Simulation summary

We ran PBEsol on beta′-molybdic anhydride (+2% biaxial strain in the (001) plane, other dimensions held) (remark: without LO-TO splitting) and found that its highest zone-center phonon frequency is 1016 cm⁻¹. In experiments on unstrained MoO3 (orthorhombic alpha, Pnma), the highest zone-centre phonon is 996 cm⁻¹ (300 K, micro-Raman).
When LaHfSbO$_{6}$ (P$\bar{3}$1c) is calculated with r2SCAN (remark: without LO-TO splitting), the highest zone-center phonon frequency is 670 cm⁻¹.
When Ta$_{2}$AlC MAX phase is calculated with vdW-DF3-opt2 (remark: without LO-TO splitting), the highest zone-center phonon frequency is 668 cm⁻¹.
We ran r2SCAN+rVV10 on CeBr$_{3}$Cl (C2/m) (remark: without LO-TO splitting) and found that its highest zone-center phonon frequency is 241 cm⁻¹.
When RbIO$_{4}$ (rubidium metaperiodate) (I4$_{1}$/a) is calculated with r2SCAN (remark: without LO-TO splitting), the highest zone-center phonon frequency is 860 cm⁻¹. In experiments on it, the highest zone-centre phonon is 853.3 cm⁻¹ (powder, 293 K, Raman).
We ran PBEsol on TiMoCu (P4/nmm) (remark: without LO-TO splitting) and found that its highest zone-center phonon frequency is 292 cm⁻¹.
When Sn$_{3}$S$_{4}$Se$_{2}$ (C2/m) (-4.5% uniaxial strain along [010]) is calculated with PET-MAD-S 1.6+D3(BJ) (machine-learned potential) (remark: without LO-TO splitting), the highest zone-center phonon frequency is 345 cm⁻¹.
When ordered Cd$_{0.25}$Zn$_{0.25}$Hg$_{0.5}$S$_{0.25}$Te$_{0.75}$ (Amm2) (-0.8% biaxial strain in the (001) plane) is calculated with r2SCAN (remark: without LO-TO splitting), the highest zone-center phonon frequency is 231 cm⁻¹.
We ran r2SCAN on Pb$_{2}$O$_{3}$ (dilead trioxide) (P2$_{1}$/c) (at 16 GPa) (remark: without LO-TO splitting) and found that its highest zone-center phonon frequency is 651 cm⁻¹.
When NH$_{4}$FeBr$_{3}$ (P1) is calculated with r2SCAN+U+rVV10 (remark: without LO-TO splitting), the highest zone-center phonon frequency is 3444 cm⁻¹.
When Ba2ZnIn3 (Cm) is calculated with PBEsol (remark: without LO-TO splitting), the highest zone-center phonon frequency is 140 cm⁻¹.
We ran r2SCAN on NaIn$_{2}$GaI$_{4}$ (P2/m) (+1.5% uniaxial strain along [001], other dimensions held) (remark: without LO-TO splitting) and found that its highest zone-center phonon frequency is 123 cm⁻¹.
When In3AlAs2Bi2 (P3m1) is calculated with PBEsol (remark: without LO-TO splitting), the highest zone-center phonon frequency is 312 cm⁻¹.
We ran PBEsol on BaPbLu$_{4}$O$_{8}$ (Amm2) (+3% biaxial strain in the (001) plane, other dimensions held) (remark: without LO-TO splitting) and found that its highest zone-center phonon frequency is 524 cm⁻¹.
We ran r2SCAN on NbP$_{2}$ (niobium diphosphide) (C2/m) (remark: without LO-TO splitting) and found that its highest zone-center phonon frequency is 439 cm⁻¹.
We ran PBEsol on TiNi6Ge6 (P6/mmm) (remark: without LO-TO splitting) and found that its highest zone-center phonon frequency is 362 cm⁻¹.
When ordered Mg$_{0.25}$Cd$_{0.75}$Se (P$\bar{4}$3m) is calculated with r2SCAN (remark: without LO-TO splitting), the highest zone-center phonon frequency is 275 cm⁻¹.
When ZrIrAuIn (F$\bar{4}$3m) is calculated with r2SCAN (remark: without LO-TO splitting), the highest zone-center phonon frequency is 164 cm⁻¹.
We ran PET-OMat-S (machine-learned potential) on HfZr2Pd (P4/mmm) (remark: without LO-TO splitting) and found that its highest zone-center phonon frequency is 175 cm⁻¹.
We ran PBEsol on ordered In$_{0.25}$Ga$_{0.75}$P$_{0.5}$Sb$_{0.5}$ (Pm) (-4.5% uniaxial strain along [100], other dimensions held) (remark: without LO-TO splitting) and found that its highest zone-center phonon frequency is 362 cm⁻¹.
We ran LDA on Lu$_{2}$PN$_{2}$ (I4/mmm) (remark: without LO-TO splitting) and found that its highest zone-center phonon frequency is 533 cm⁻¹.
When MgLaCuP$_{2}$ (P3m1) (-2.4% biaxial strain in the (11-20) plane) is calculated with r2SCAN (remark: without LO-TO splitting), the highest zone-center phonon frequency is 396 cm⁻¹.
We ran LDA on LaOs$_{2}$Ge$_{2}$ (I4/mmm) (remark: without LO-TO splitting) and found that its highest zone-center phonon frequency is 269 cm⁻¹.
We ran r2SCAN+U on Mg$_{2}$FeTaO$_{6}$ (R3) (remark: without LO-TO splitting) and found that its highest zone-center phonon frequency is 793 cm⁻¹.